Simulation summary

Pd5Li (space group Cmmm) by GGA-PBEsol -> min. optical phonon freq. at Γ (imag. as negative) 122.5 cm⁻¹
Co3Si (space group P6_3/mmc) by r²SCAN -> min. optical phonon freq. at Γ (imag. as negative) 49.56 cm⁻¹
MnCo3Te2Se2 (space group Cmm2) by GGA-PBEsol -> min. optical phonon freq. at Γ (imag. as negative) 67.49 cm⁻¹
chalcostibite CuSbS2 (space group Pnma), +1.2% biaxial strain in the (100) plane by GGA-PBEsol -> min. optical phonon freq. at Γ (imag. as negative) 30.79 cm⁻¹, directionally averaged lattice thermal conductivity κ_L at 300 K 2.861 W m-1 K-1, direction-averaged lattice contribution to the thermal conductivity at 300 K with every element isotopically pure 2.870 W m-1 K-1; vs lab value: unstrained CuSbS2 (Pnma): thermal conductivity 1.5 W/(m K) (300 K)
TiPdAu (space group I4mm) by PET-OMAD-S (machine-learned potential) -> min. optical phonon freq. at Γ (imag. as negative) 136.7 cm⁻¹
ScAl4As5 (space group I-4), with the lattice vectors of GaAl4As5 by GGA-PBEsol -> min. optical phonon freq. at Γ (imag. as negative) 80.02 cm⁻¹, orientationally averaged electronic relative permittivity ε_r,∞ 9.769, isotropically averaged refractive index n(λ → ∞) 3.126, birefringence (n_e − n_o) -0.003
Pd4Ni (space group I4/mmm) by GGA-PBEsol -> min. optical phonon freq. at Γ (imag. as negative) 93.63 cm⁻¹
Ti2PtS2Se4 (space group P3m1), with the lattice vectors of Sn2PtS2Se4 by r2SCAN+rVV10 -> min. optical phonon freq. at Γ (imag. as negative) 18.21 cm⁻¹
NiAl2 (space group Fm-3m), with the lattice vectors of NiSi2 by GGA-PBEsol -> min. optical phonon freq. at Γ (imag. as negative) 348.4 cm⁻¹
VMnGa (space group I4mm), uniaxial [001] strain of +0.75% by r²SCAN -> min. optical phonon freq. at Γ (imag. as negative) 194.1 cm⁻¹
ZnZr3Ti2 (space group P4/mmm) by GGA-PBEsol -> min. optical phonon freq. at Γ (imag. as negative) 75.99 cm⁻¹
FeRu3Al4 (space group P4/mmm) by SevenNet-0 (machine-learned potential) -> min. optical phonon freq. at Γ (imag. as negative) 79.38 cm⁻¹
Li3NbO4 (space group I-42m) by GGA-PBEsol -> min. optical phonon freq. at Γ (imag. as negative) 245.5 cm⁻¹, orientationally averaged electronic relative permittivity ε_r,∞ 3.230, isotropically averaged refractive index n(λ → ∞) 1.797, birefringence (n_e − n_o) -0.013
LaGaSe2 (space group Pmn2_1) by PET-OMat-S (machine-learned potential) -> min. optical phonon freq. at Γ (imag. as negative) 51.70 cm⁻¹
CrB-type VB (space group Cmcm), under biaxial strain of +2.4% in the (100) plane, other dimensions fixed by r²SCAN -> min. optical phonon freq. at Γ (imag. as negative) 266.1 cm⁻¹
PtCl3I (space group C2/m), +1.2% biaxial strain in the (001) plane by r2SCAN+D3(BJ) (remark: doubtful: this method may have relaxed the cell to another structure than the given one) -> min. optical phonon freq. at Γ (imag. as negative) 49.05 cm⁻¹
AuCuF6 (space group R-3), applied [0001]–[11-20] shear of +4.5% by LDA (remark: doubtful: it relaxed to a cell whose proportions differ from the given one's by over 8%) -> min. optical phonon freq. at Γ (imag. as negative) 117.7 cm⁻¹
Ta3Mn (space group Cmmm), with the lattice vectors of W3Mn by r²SCAN -> min. optical phonon freq. at Γ (imag. as negative) 89.37 cm⁻¹
TaNb3VN5 (space group P3m1) by PET-OMat-S (machine-learned potential) -> min. optical phonon freq. at Γ (imag. as negative) 89.76 cm⁻¹
Sr2CrNbO6 (space group C2/m), pressurized to 6 GPa by GGA-PBEsol (remark: not the ground state) -> min. optical phonon freq. at Γ (imag. as negative) 47.25 cm⁻¹
MoHfTaC3 (space group Imm2) by GGA-PBEsol -> min. optical phonon freq. at Γ (imag. as negative) 111.8 cm⁻¹
Sc3Ni2Hg (space group P4/mmm), with the lattice vectors of Sc3Ni2Zn by HSE -> min. optical phonon freq. at Γ (imag. as negative) 71.90 cm⁻¹
Mg2Pb3S3Se2 (space group R-3m) by GGA-PBEsol -> min. optical phonon freq. at Γ (imag. as negative) 36.69 cm⁻¹
BaCaF4 (space group Cmc2_1) by GGA-PBEsol -> min. optical phonon freq. at Γ (imag. as negative) 64.37 cm⁻¹, orientationally averaged electronic relative permittivity ε_r,∞ 2.307, isotropically averaged refractive index n(λ → ∞) 1.519